First-principles data

With DFT-r2SCAN, we obtain for CoAs2O6 (P-31m) a calculated minimum direct band gap of 1.88 eV. Calculations on Ga2 S1 Se2 (Cc, #9) with DFT-HSE06 yield a calculated minimum direct band gap of 2.26 eV. With r²SCAN+U, we obtain for Na2MnCl5 (C2/m) a calculated minimum direct band gap of 1.30 eV. Calculations on Al1 Cr1 O7 V1 (P-1, #2) with DFT-r2SCAN yield a calculated minimum direct band gap of 2.57 eV. With DFT-HSE06, we obtain for Ca2TiGeO6 (P21/c) a calculated minimum direct band gap of 4.02 eV. With r²SCAN+rVV10, we obtain for Be2 F5 Li1 (C2, #5) a calculated minimum direct band gap of 8.79 eV. With DFT-HSE06, we obtain for As1 F2 O2 Sb1 (P-1, #2) a calculated minimum direct band gap of 4.95 eV. Calculations on Mn1 O4 Ta1 (P2_1/c, #14) with r²SCAN+U yield a calculated minimum direct band gap of 1.34 eV. Calculations on Cl3 Cs1 Hg1 (I4/mcm, #140) with DFT-HSE06 yield a calculated minimum direct band gap of 1.48 eV. With DFT-HSE06, we obtain for Ge2 O6 Ti1 (P4_2/mnm, #136) a calculated minimum direct band gap of 3.27 eV. With DFT-HSE06, we obtain for ZnAsS3 (C2/m) a calculated minimum direct band gap of 2.54 eV. With DFT-PBE, we obtain for Cu1 Rb2 Sb1 (Cmcm, #63) a calculated minimum direct band gap of 1.05 eV. Calculations on defect chalcopyrite cadmium thioaluminate (I-4, #82) with DFT-HSE06 yield a calculated minimum direct band gap of 4.07 eV. Experimentally, it has a band gap of 4.2 eV (tetragonal, approximate). Calculations on Fe2 K1 S3 (Cmcm, #63) with r²SCAN+rVV10 yield a calculated minimum direct band gap of 1.36 eV. Calculations on Ca1 Ga1 Mg2 N3 (Cm, #8) with DFT-HSE06 yield a calculated minimum direct band gap of 2.41 eV. Calculations on Na3Ca(SO4)2F (Fmm2) with DFT-HSE06 yield a calculated minimum direct band gap of 7.08 eV, a density of 2.65 g/cm^3 and an energy relative to competing phases of 41 meV/atom. Calculations on barium iodide (Fm-3m, #225) with DFT-HSE06 yield a calculated minimum direct band gap of 4.48 eV. With r²SCANh, we obtain for Hf2 In1 Nb1 O8 (P1, #1) a calculated minimum direct band gap of 4.33 eV and a density of 8.39 g/cm^3. With DFT-HSE06, we obtain for CuScSe2 (C2/m) a calculated minimum direct band gap of 1.61 eV. With DFT-HSE06, we obtain for aluminum orthophosphate (P-3, #147) a calculated minimum direct band gap of 7.58 eV. With r²SCAN+U, we obtain for 4H-BaSrMn2O6 a calculated minimum direct band gap of 2.27 eV. With r²SCAN+U, we obtain for F6 Mo1 V1 (R-3, #148) a calculated minimum direct band gap of 1.72 eV. With DFT-HSE06, we obtain for As2 Ba1 Cd2 (I4/mmm, #139) a calculated minimum direct band gap of 0.64 eV, a density of 6.39 g/cm^3 and an energy relative to competing phases of 71 meV/atom. Experiment gives As2 Ba1 Cd2 (P-3m1) a band gap of 0.73 eV (powder, photoluminescence). With DFT-HSE06, we obtain for Ga2OSe2 (Cm) a calculated minimum direct band gap of 3.01 eV. Calculations on Fe1 Mo1 O12 S3 (R-3, #148) with DFT-HSE06 yield a calculated minimum direct band gap of 1.45 eV and a density of 3.17 g/cm^3. Calculations on Ba2 Bi1 Nb1 O6 (R-3, #148) with DFT-HSE06 yield a calculated minimum direct band gap of 3.14 eV. In experiments on Ba2 Bi1 Nb1 O6 (double perovskite, R-3), the smallest direct gap is 3.24 eV (film, UV-vis transmission and reflection). With DFT-r2SCAN, we obtain for KBePdF5 (C2/c) a calculated minimum direct band gap of 1.68 eV. With DFT-HSE06, we obtain for barium tritelluride (P-42_1m, #113) a calculated minimum direct band gap of 1.59 eV. With r²SCAN+rVV10, we obtain for Cl1 H5 O2 Si2 (P2_1, #4) a calculated minimum direct band gap of 6.50 eV. With DFT-HSE06, we obtain for Al1 K1 S4 Si1 (I222, #23) a calculated minimum direct band gap of 4.68 eV. With DFT-HSE06, we obtain for Hg2 Si1 Te4 (I-42m, #121) a calculated minimum direct band gap of 0.80 eV. With DFT-r2SCAN, we obtain for delafossite copper scandium oxide (R-3m, #166) a calculated minimum direct band gap of 2.47 eV. Experiment gives it an optical gap of 3.88 eV (3-layer polytype, powder, UV-vis absorption spectra).